Task: estimate the r2SCAN+rVV10 result for ordered W$_{0.75}$Mo$_{0.25}$Te$_{1.5}$Se$_{0.5}$ (P-6m2, hexagonal).
Answer: V/N 24.3 Å³ per atom

Q: What does r²SCAN give for Ag$_7$Pt (Fm-3m, cubic)?
A: The V/N is 16.9 Å³ per atom.

Task: estimate the MACE-MPA-0 (machine-learned potential) result for Pb3CdS4 (Imma).
Answer: V/N 25.9 Å³ per atom

Q: What does r²SCAN give for Rb$_2$RhC$_2$O$_6$ (C2/m, monoclinic)?
A: The V/N is 15.7 Å³ per atom.

Task: estimate the r²SCAN result for Ba3SrIn4 (P4/mmm).
Answer: V/N 37.9 Å³ per atom

Q: What does r²SCAN give for MgZnO2 (P4/nmm) (at 2 GPa)?
A: The V/N is 9.4 Å³ per atom.

Task: estimate the HSE result for KH$_2$SI (Pmma, orthorhombic).
Answer: V/N 31.3 Å³ per atom

Task: estimate the r2SCAN+rVV10 result for C9H7AgBF4N7 (P21/m).
Answer: V/N 10.3 Å³ per atom

Task: estimate the r²SCAN result for NbMg$_2$Na$_3$O$_6$ (C2/m, monoclinic).
Answer: V/N 10.9 Å³ per atom

Q: What does HSE give for PtCuIr$_2$ (Fm-3m, cubic)?
A: The V/N is 13.9 Å³ per atom.

Q: What does r²SCAN give for Sn$_6$AuTi$_{10}$ (P-31m, trigonal)?
A: The V/N is 19.0 Å³ per atom.

Q: What does r2SCAN+rVV10 give for Rb2Sn2SeS2 (C2/m)?
A: The V/N is 30.7 Å³ per atom.

In experiments on KTaO3 (Pm-3m), the volume is 12.69 Å³/atom (298 K, diffraction).
Q: What does r²SCAN give for KTaO3 (Pm-3m)?
A: The V/N is 12.7 Å³ per atom.

Experiment gives CuSc (Pm-3m) a volume of 17.26 Å³/atom (diffraction).
Task: estimate the r²SCAN result for B2 CuSc (Pm-3m, cubic).
Answer: V/N 16.9 Å³ per atom

Q: What does MACE-MPA-0 (machine-learned potential) give for SrPd2Al (Pmmn)?
A: The V/N is 22.8 Å³ per atom.

Q: What does r²SCAN give for IrAgCl2F4 (C2/m, monoclinic)?
A: The V/N is 17.0 Å³ per atom.